Calculated properties

Within a learned potential, harmonic, on a structure that the potential relaxed and DFT didn't, MoRuGe (Pnma, No. 62) (element: Ge) is found to have a lowest Γ-point optical phonon frequency from a machine-learned potential (negative if imaginary) of 96 cm-1, a highest Γ-point phonon frequency without LO-TO splitting (machine-learning potential) of 309 cm-1, a lowest cell-doubling zone-boundary phonon frequency (MLIP, imaginary modes shown as negative) of 61 cm-1, a wavenumber of the largest imaginary mode from a machine-learned force field (written as negative, 0 if absent) of 0 cm-1, an upper limit of the phonon spectrum predicted by an ML potential of 314 cm-1 and a mean phonon frequency ⟨ω⟩ (MLIP) of 187 cm-1.
Within DD-r2SCANH with spin-orbit coupling, CuPS4 (C2/c, No. 15) is found to have a calculated band gap of 1.94 eV.
Cs2GeO3 (Cmcm, No. 63) was studied in r2SCAN+U, where its E_f equals -1.93 eV per atom.
CuFeSe2 (I-42d, No. 122) was studied in r2SCANh, where its Eg (r2SCANh) equals 1.23 eV and its difference between the direct and fundamental band gaps (r2SCANh) equals 0.11 eV.
The (010) surface of FeAsS (P2_1/c, No. 14) (5.6 Å slab) was studied in PBEsol (remark: doubtful), where its average nearest-neighbor distance equals 2.190 Å, its slab thickness d between the centres of the outermost atoms equals 4.335 Å and its min. internuclear distance equals 2.111 Å.
KClO4 (Cmcm, No. 63) was studied in r²SCAN, where its volume per atom equals 17.3 A^3/atom. When KClO4 (Pnma) is measured, the volume is 14.80 Å³/atom (120 K, diffraction).
FeGeSe2 (Pmn2_1, No. 31) was studied in HSE06, where its calculated smallest valence-to-conduction band separation at the same k-point equals 1.37 eV.
Within PET-OMAD-S (machine-learned potential), B20 PtAl (P213) (at 7.5 GPa) (remark: without LO-TO splitting) is found to have a maximum zone-center phonon frequency (no LO-TO splitting) of 363 cm-1.